1. HfZrTa₄Mo₂C₆ [Pm], -0.75% biaxial strain in the (010) plane: r2SCAN unit-cell parameter a 5.374 angstrom, cell parameter along the b axis 3.143 angstrom, c 10.36 angstrom, D_calc 12.11 g/cm^3, average nearest-neighbor distance 2.186 angstrom, d_min(Ta–first shell) 2.153 angstrom
2. NaYRuH₆ [F4̄3m], -0.8% biaxial strain in the (111) plane: r2SCAN unit-cell parameter a 6.968 angstrom, D_calc 4.300 g/cm^3, average nearest-neighbor distance 1.863 angstrom, d_min(Na–first shell) 2.454 angstrom, maximum first-shell Na–neighbour separation r_max 2.476 angstrom, out-of-plane strain normal to (111) 0.480 %
3. MgSiO₃ post-perovskite, As_Si defect, 1 in 12: HSE06 unit-cell parameter a 2.702 angstrom, cell parameter along the b axis 9.128 angstrom, c 6.691 angstrom, average distance from the dopant site to its 6 nearest neighbors 1.952 angstrom, volume change per atom 2.030 %
4. Zr₂Co₂Sn [P4/mbm]: r2SCAN unit-cell parameter a 7.158 angstrom, c 3.271 angstrom, D_calc 8.303 g/cm^3, average nearest-neighbor distance 2.654 angstrom, separation of the closest pair of atoms 2.590 angstrom
5. SrNiPdGaSi [Pma2]: r2SCAN unit-cell parameter a 5.977 angstrom, cell parameter along the b axis 9.940 angstrom, c 6.040 angstrom, D_calc 6.489 g/cm^3, average nearest-neighbor distance 2.566 angstrom
6. V₂TiZr₂N₅ [R3m], -1.5% uniaxial strain along [0001]: r2SCAN unit-cell parameter a 3.108 angstrom, c 36.42 angstrom, D_calc 6.576 g/cm^3, average nearest-neighbor distance 2.141 angstrom, d_min(V–first shell) 2.109 angstrom, maximum first-shell V–neighbour separation r_max 2.138 angstrom
7. Cd2SnO4 [Pbam]: HSE06+D3 unit-cell parameter a 5.536 angstrom, cell parameter along the b axis 9.849 angstrom, c 3.170 angstrom [measured: a = 5.546, b = 9.888, c = 3.193 Å (diffraction, on the paper's own axes)]
8. 1T-TiS₂ [P3̄m1]: revPBE (remark: it relaxed far from the starting structure) unit-cell parameter a 3.448 angstrom, c 8.497 angstrom [measured: a = 3.408, c = 5.7 Å (hexagonal)]
9. VIn₂AlO₆ [R3], Co_V defect, 1 in 4: r2SCAN unit-cell parameter a 5.215 angstrom, c 13.68 angstrom, average distance from the dopant site to its 6 nearest neighbors 2.119 angstrom, volume change per atom -0.015 %
10. tetragonal SrMoO₄, +0.75% biaxial strain in the (001) plane: r2SCAN unit-cell parameter a 5.452 angstrom, c 11.91 angstrom, D_calc 4.646 g/cm^3, average nearest-neighbor distance 1.909 angstrom, d_min(Sr–first shell) 2.580 angstrom, maximum first-shell Sr–neighbour separation r_max 2.637 angstrom [measured: unstrained SrMoO4 (I41/a): density 4.662 g/cm³ (298 K); unstrained SrMoO4 (scheelite type, I41/a): a = 5.38, c = 11.97 Å]
11. BaLa₂Te₄ [Cmcm], Bi_Te defect (next to 2 Ba and 2 La), 1 in 16: HSE06 unit-cell parameter a 4.635 angstrom, cell parameter along the b axis 15.20 angstrom, c 15.90 angstrom, average distance from the dopant site to its 4 nearest neighbors 3.433 angstrom, volume change per atom 0.640 %
12. monoclinic ZrO₂ [P2₁/c]: optB88-vdW unit-cell parameter a 5.162 angstrom, cell parameter along the b axis 5.251 angstrom, c 5.338 angstrom, lattice angle β 99.27 deg [measured: a = 5.147, b = 5.204, c = 5.313 Å (X-ray powder diffraction, on the paper's own axes)]
13. Li₂CdTe₂ [P2₁/m]: r2SCAN unit-cell parameter a 4.541 angstrom, cell parameter along the b axis 4.510 angstrom, c 13.45 angstrom, D_calc 4.601 g/cm^3, average nearest-neighbor distance 2.835 angstrom, lattice parameter β (conventional cell) 91.97 deg
14. SiSn [R3̄m], +0.5% uniaxial strain along [0001]: r2SCAN unit-cell parameter a 4.202 angstrom, c 21.30 angstrom, D_calc 4.489 g/cm^3, average nearest-neighbor distance 2.557 angstrom, d_min(Si–first shell) 2.515 angstrom, maximum first-shell Si–neighbour separation r_max 2.599 angstrom
15. monoclinic Ga₂S₃ [Cc], +1.2% biaxial strain in the (001) plane: r2SCAN unit-cell parameter a 11.39 angstrom, cell parameter along the b axis 6.535 angstrom, c 7.056 angstrom, D_calc 3.492 g/cm^3, maximum first-shell Ga–neighbour separation r_max 2.343 angstrom, out-of-plane strain normal to (001) -0.412 % [measured: Ga2S3 (monoclinic alpha'-Ga2S3, Cc): a = 11.127, b = 6.412, c = 7.038 Å (300 K, powder XRD, on the paper's own axes); unstrained Ga2S3 (monoclinic, wurtzite superstructure, Cc): density 3.77 g/cm³]
16. AuSb₃O₆ [P2/m], at 10 GPa: PBEsol unit-cell parameter a 3.749 angstrom, cell parameter along the b axis 5.465 angstrom, c 6.605 angstrom, D_calc 8.274 g/cm^3, average nearest-neighbor distance 2.074 angstrom, d_min(O–first shell) 1.980 angstrom
17. RbPtO₆Cl [P312], -1% uniaxial strain along [0001]: r2SCAN unit-cell parameter a 4.899 angstrom, c 6.284 angstrom, D_calc 5.237 g/cm^3, average nearest-neighbor distance 1.864 angstrom, d_min(Pt–first shell) 1.986 angstrom, maximum first-shell Pt–neighbour separation r_max 1.986 angstrom
18. Ruddlesden–Popper Sr₃Ti₂O₇ [I4/mmm]: r2SCAN+D4 unit-cell parameter a 3.894 angstrom, c 20.300 angstrom [measured: a = 3.9, c = 20.4 Å (Ruddlesden-Popper)]
19. Ag₃AsO₃ [R3c]: r2SCAN unit-cell parameter a 8.068 angstrom, c 10.57 angstrom, D_calc 7.468 g/cm^3, average nearest-neighbor distance 1.979 angstrom, d_min(Ag–first shell) 2.270 angstrom, maximum first-shell Ag–neighbour separation r_max 2.530 angstrom
20. Nb2Pd [Fmmm], Ti substituting for Nb, 1 in 18: r2SCAN unit-cell parameter a 3.604 angstrom, cell parameter along the b axis 4.280 angstrom, c 13.02 angstrom, average distance from the dopant site to its 12 nearest neighbors 2.896 angstrom, volume change per atom -0.266 %
21. gray antimony (Sb): optB86b-vdW unit-cell parameter a 4.359 angstrom, c 11.307 angstrom [measured: a = 4.307, c = 11.273 Å (trigonal)]
22. Ta₄MoSSe₉ [R3m]: r2SCAN+rVV10 unit-cell parameter a 3.413 angstrom, c 96.33 angstrom, D_calc 8.011 g/cm^3, average nearest-neighbor distance 2.564 angstrom, d_min(S–first shell) 2.474 angstrom, maximum first-shell S–neighbour separation r_max 2.474 angstrom
23. Hf₂CS MAX phase [P6₃/mmc], -1% biaxial strain in the (0001) plane: r2SCAN unit-cell parameter a 3.340 angstrom, c 12.07 angstrom, D_calc 11.42 g/cm^3, average nearest-neighbor distance 2.367 angstrom, d_min(C–first shell) 2.274 angstrom, maximum first-shell C–neighbour separation r_max 2.274 angstrom [measured: unstrained Hf2CS (MAX phase, P63/mmc): a = 3.36, c = 11.99 Å]
24. Nb3WMo2Co7 [R3m], V substituting for Mo (8-fold site), 1 in 8: PBEsol unit-cell parameter a 4.742 angstrom, c 25.40 angstrom, average distance from the dopant site to its 8 nearest neighbors 2.570 angstrom, volume change per atom -0.348 %